Compound; Symmetry; System; lab value; Functional; Remark; Result
2H-gallium antimonide; -; -; GaSb (zinc blende, F-43m): highest zone-centre phonon 225.6 cm⁻¹ (Raman scattering); r²SCAN+rVV10; without LO-TO splitting; maximum zone-center phonon frequency (no LO-TO splitting) 227 cm⁻¹
Ba6SrZr(BO3)6; R-3; -; -; r2SCAN; -; "frequency of the strongest Raman-active phonon 193 cm⁻¹; Raman peak area percent (strongest line) 13; Raman efficiency dS/dΩ of the most intense line 23 ×10⁻⁹ per cm per sr; total Raman scattering efficiency 170 ×10⁻⁹ per cm per sr; average electronic permittivity εel 3.16"
Ba2MgAsP; Cmc21; holes; -; r²SCAN + SOC; -; "thermopower at 900 K for a doping level of 1e+18 cm⁻³ 682 μV K⁻¹; thermopower at 900 K for a doping level of 1e+19 cm⁻³ 490 μV K⁻¹; thermopower at 900 K for a doping level of 1e+20 cm⁻³ 299 μV K⁻¹; thermopower at 900 K for a doping level of 1e+21 cm⁻³ 135 μV K⁻¹"
CoPt2Cu; R-3m; -; -; r2SCAN; -; computed E_gap 0.00 eV